DFT results

Within r²SCAN, La2Ir2Al3 (space group C2/m) is found to have an energy above hull of 15 meV/atom, a cohesive energy of 5.56 eV/atom, a states at Fermi level of 0.50 per eV per atom, an unenhanced Sommerfeld coefficient of 8.19 mJ/(mol K²), a density of 8.42 g/cm³ and a formation energy with spin-orbit coupling of -0.858 eV/atom.
monoclinic RuSrN3 (space group P2/m, no. 10) was studied in r²SCAN, where its isochoric heat capacity (50 K) equals 21.0 J/(mol K), its isochoric heat capacity (100 K) equals 48.5 J/(mol K), its isochoric heat capacity (200 K) equals 79.5 J/(mol K), its isochoric heat capacity (298 K) equals 94.5 J/(mol K), its isochoric heat capacity (600 K) equals 112.5 J/(mol K) and its isochoric heat capacity (1000 K) equals 119.5 J/(mol K).
As measured, WCaO4 (I41/a) has a heat capacity of 114.1 J/(mol K) (single crystal, 298.15 K, adiabatic calorimetry) and a standard entropy of 126.4 J/(mol K) (298.15 K, evaluated compilation). As measured, WCaO4 (scheelite, I41/a) has a linear thermal expansion coefficient of 14.1 10⁻⁶/K (polycrystal, 298 to 1123 K, dilatometry). As measured, WCaO4 (tetragonal, I41/a) has a Grüneisen parameter of 1.177 (293 K, Hill average of single-crystal elastic constants). monoclinic WCaO4 (space group P2/c, no. 13) was studied in PET-OMAD-S (machine-learned potential), where its lowest optical phonon at the zone centre (negative if imaginary) equals 79.71 cm⁻¹, its mean linear thermal expansion coefficient at 300 K equals 6.715 10⁻⁶/K, its mean Grüneisen parameter at 300 K equals 0.532, its heat capacity at constant pressure at 300 K equals 113.70 J/(mol K) and its entropy at 298.15 K equals 123.24 J/(mol K).
Within r²SCAN, monoclinic LaPN2 (space group C2/c, no. 15) is found to have an isochoric heat capacity (50 K) of 17.6 J/(mol K), an isochoric heat capacity (100 K) of 42.0 J/(mol K), an isochoric heat capacity (200 K) of 66.0 J/(mol K), an isochoric heat capacity (298 K) of 76.8 J/(mol K), an isochoric heat capacity (600 K) of 91.2 J/(mol K) and an isochoric heat capacity (1000 K) of 96.4 J/(mol K).
monoclinic VCrS3 (space group P21/m, no. 11) was studied in r²SCAN, where its vibrational entropy (50 K) equals 5.5 J/(mol K), its vibrational entropy (100 K) equals 26.5 J/(mol K), its vibrational entropy (200 K) equals 77.5 J/(mol K), its vibrational entropy (298 K) equals 118.5 J/(mol K), its vibrational entropy (600 K) equals 199.5 J/(mol K) and its vibrational entropy (1000 K) equals 262.0 J/(mol K).
Nd2Fe2O3Se2 (space group I4/mmm) was studied in r²SCAN, where its isochoric heat capacity (50 K) equals 58.5 J/(mol K), its isochoric heat capacity (100 K) equals 120.6 J/(mol K), its isochoric heat capacity (200 K) equals 176.4 J/(mol K), its isochoric heat capacity (298 K) equals 198.9 J/(mol K), its isochoric heat capacity (600 K) equals 216.9 J/(mol K) and its isochoric heat capacity (1000 K) equals 221.4 J/(mol K).
barium tetragermanate-type BaSi4O9 (space group P321, no. 150) was studied in r²SCAN, where its volume at 300 K equals 11.86 Å³/atom, its density at 300 K equals 3.94 g/cm³, its static bulk modulus equals 122 GPa, its bulk modulus at 0 K equals 119 GPa, its bulk modulus at 300 K equals 118 GPa and its heat capacity at constant pressure at 300 K equals 217 J/(mol K).
Within r²SCAN, orthorhombic AuAgMg4La2 (space group Amm2, no. 38) is found to have an energy above hull of 1 meV/atom, a cohesive energy of 3.02 eV/atom, a states at Fermi level of 0.59 per eV per atom, an unenhanced Sommerfeld coefficient of 11.20 mJ/(mol K²), a density of 5.65 g/cm³ and a formation energy with spin-orbit coupling of -0.403 eV/atom.
Ca2Au4ZnSi3 (space group P-4m2) was studied in r²SCAN, where its energy above hull equals 6 meV/atom, its cohesive energy equals 3.85 eV/atom, its states at Fermi level equals 0.37 per eV per atom, its unenhanced Sommerfeld coefficient equals 8.6 mJ/(mol K²), its density equals 8.85 g/cm³ and its formation energy with spin-orbit coupling equals -0.548 eV/atom.
Ba2ZnWO6 (space group Fm-3m) was studied in GGA-PBEsol, where its lowest optical phonon at the zone centre (negative if imaginary) equals 102.1 cm⁻¹, its mean linear thermal expansion coefficient at 300 K equals 10.78 10⁻⁶/K, its mean Grüneisen parameter at 300 K equals 1.803, its heat capacity at constant pressure at 300 K equals 208.4 J/(mol K) and its entropy at 298.15 K equals 247.5 J/(mol K).
Within r2SCAN+rVV10, PtBi2Te (space group Pnma) is found to have an energy above hull of 130 meV/atom, a cohesive energy of 3.60 eV/atom, a states at Fermi level of 0.25 per eV per atom, an unenhanced Sommerfeld coefficient of 2.40 mJ/(mol K²), a density of 11.53 g/cm³ and a formation energy with spin-orbit coupling of -0.089 eV/atom.
a-Ge26Si5Se69 was studied in r2SCAN+rVV10 (remark: a learned potential made the glass), where its vibrational entropy at 300 K equals 4.69 k_B per atom and its zero-point energy equals 30.3 meV/atom.
tetragonal NiCs3F7 (space group P4/mbm, no. 127) was studied in r2SCAN+U, where its vibrational entropy (50 K) equals 69 J/(mol K), its vibrational entropy (100 K) equals 156 J/(mol K), its vibrational entropy (200 K) equals 282 J/(mol K), its vibrational entropy (298 K) equals 372 J/(mol K), its vibrational entropy (600 K) equals 548 J/(mol K) and its vibrational entropy (1000 K) equals 684 J/(mol K).
Within PBEsol+DMFT, tetragonal Al3Co3Ti2 (space group P4mm, no. 99) is found to have an electronic heat capacity coefficient γ of 13.488 mJ/(mol K²).
cubic RhMoNb6 (space group Pm-3, no. 200) was studied in r²SCAN, where its energy above hull equals 57 meV/atom, its cohesive energy equals 6.35 eV/atom, its states at Fermi level equals 0.81 per eV per atom, its unenhanced Sommerfeld coefficient equals 15.20 mJ/(mol K²) and its density equals 9.04 g/cm³.
monoclinic MoWTaTi (space group Pm, no. 6) was studied in PBEsol+DMFT, where its electronic heat capacity coefficient γ equals 10.792 mJ/(mol K²).
Within r²SCAN, cubic NiCoSc2 (space group Fm-3m, no. 225) is found to have an energy above hull of 11 meV/atom, a cohesive energy of 4.75 eV/atom, a states at Fermi level of 0.35 per eV per atom, an unenhanced Sommerfeld coefficient of 3.24 mJ/(mol K²) and a density of 5.47 g/cm³.
MgZn5Ga2 (space group Immm) was studied in r²SCAN, where its energy above hull equals 80 meV/atom, its cohesive energy equals 1.83 eV/atom, its states at Fermi level equals 0.26 per eV per atom, its unenhanced Sommerfeld coefficient equals 4.96 mJ/(mol K²) and its density equals 6.10 g/cm³.
Ba7Fe(BO3)6 (space group R-3) was studied in r2SCAN+U, where its vibrational entropy (50 K) equals 83 J/(mol K), its vibrational entropy (100 K) equals 243 J/(mol K), its vibrational entropy (200 K) equals 515 J/(mol K), its vibrational entropy (298 K) equals 723 J/(mol K), its vibrational entropy (600 K) equals 1171 J/(mol K) and its vibrational entropy (1000 K) equals 1546 J/(mol K).
tetragonal SnAu3 (space group I4/mmm, no. 139) was studied in r²SCAN, where its energy above hull equals 76 meV/atom, its cohesive energy equals 3.37 eV/atom, its states at Fermi level equals 0.25 per eV per atom, its unenhanced Sommerfeld coefficient equals 2.36 mJ/(mol K²), its density equals 15.5 g/cm³ and its formation energy with spin-orbit coupling equals 0.022 eV/atom.
Experimentally, MoP (P-6m2) has a Sommerfeld coefficient of 2.38 mJ/(mol K²) (from the heat capacity, on a single crystal). MoP (space group P-6m2) was studied in PBEsol+DMFT, where its electronic heat capacity coefficient γ equals 2.006 mJ/(mol K²).
Zr3Rh3Zn2 (space group P63/mcm) was studied in r²SCAN, where its energy above hull equals 99 meV/atom, its cohesive energy equals 5.21 eV/atom, its states at Fermi level equals 0.69 per eV per atom, its unenhanced Sommerfeld coefficient equals 12.96 mJ/(mol K²) and its density equals 8.66 g/cm³.
Cs2VF4 (space group I4/mmm) was studied in r2SCAN+U, where its vibrational entropy (50 K) equals 30.8 J/(mol K), its vibrational entropy (100 K) equals 83.3 J/(mol K), its vibrational entropy (200 K) equals 170.1 J/(mol K), its vibrational entropy (298 K) equals 231.7 J/(mol K), its vibrational entropy (600 K) equals 347.9 J/(mol K) and its vibrational entropy (1000 K) equals 435.4 J/(mol K).
orthorhombic Pd2Ti (space group Fmmm, no. 69) was studied in PBEsol+DMFT, where its electronic heat capacity coefficient γ equals 5.187 mJ/(mol K²).
tetragonal Zn4Pt5Zr (space group P4/mmm, no. 123) was studied in r²SCAN, where its energy above hull equals 75 meV/atom, its cohesive energy equals 4.69 eV/atom, its states at Fermi level equals 0.39 per eV per atom, its unenhanced Sommerfeld coefficient equals 9.2 mJ/(mol K²), its density equals 14.77 g/cm³ and its formation energy with spin-orbit coupling equals -0.665 eV/atom.
rhombohedral PtKF6 (space group R-3, no. 148) was studied in r²SCAN, where its energy above hull equals 0.0 meV/atom, its cohesive energy equals 3.41 eV/atom, its states at Fermi level equals 0.76 per eV per atom, its unenhanced Sommerfeld coefficient equals 14.32 mJ/(mol K²), its density equals 5.03 g/cm³ and its formation energy with spin-orbit coupling equals -1.977 eV/atom.
Within r²SCAN, Mg2Zr2NiPtZn2 (space group P-4m2) is found to have an energy above hull of 52 meV/atom, a cohesive energy of 4.01 eV/atom, a states at Fermi level of 0.47 per eV per atom, an unenhanced Sommerfeld coefficient of 8.80 mJ/(mol K²), a density of 7.69 g/cm³ and a formation energy with spin-orbit coupling of -0.500 eV/atom.
amorphous 68.4SiO2–15.1Li2O–10.5B2O3–5.9La2O3 (mol%) was studied in r2SCAN+rVV10 (remark: a learned potential made the glass), where its vibrational entropy at 300 K equals 1.85 k_B per atom and its zero-point energy equals 98.8 meV/atom.
monoclinic Co4Ti2HfAs4 (space group Pm, no. 6) was studied in r²SCAN, where its energy above hull equals 110 meV/atom, its cohesive energy equals 4.81 eV/atom, its states at Fermi level equals 0.41 per eV per atom, its unenhanced Sommerfeld coefficient equals 10.7 mJ/(mol K²), its density equals 8.28 g/cm³ and its formation energy with spin-orbit coupling equals -0.620 eV/atom.
Within PBEsol+DMFT, rhombohedral Al2Cu4Ni (space group R-3m, no. 166) is found to have an electronic heat capacity coefficient γ of 5.803 mJ/(mol K²).
Within r2SCAN+rVV10, harmonic, hexagonal PbK6Se4 (space group P63mc, no. 186) is found to have a ratio of the lowest phonon gap's upper edge to its lower (1 if there is no gap) by r2SCAN of 1, a zero-point energy by r2SCAN of 17.9 meV per atom and a vibrational entropy at 298 K by r2SCAN of 524 J/(mol K).
Within r²SCAN, Mg3Ag2Al (space group Fd-3m) is found to have an energy above hull of 0.0 meV/atom, a cohesive energy of 2.58 eV/atom, a states at Fermi level of 0.28 per eV per atom, an unenhanced Sommerfeld coefficient of 4.02 mJ/(mol K²) and a density of 4.60 g/cm³.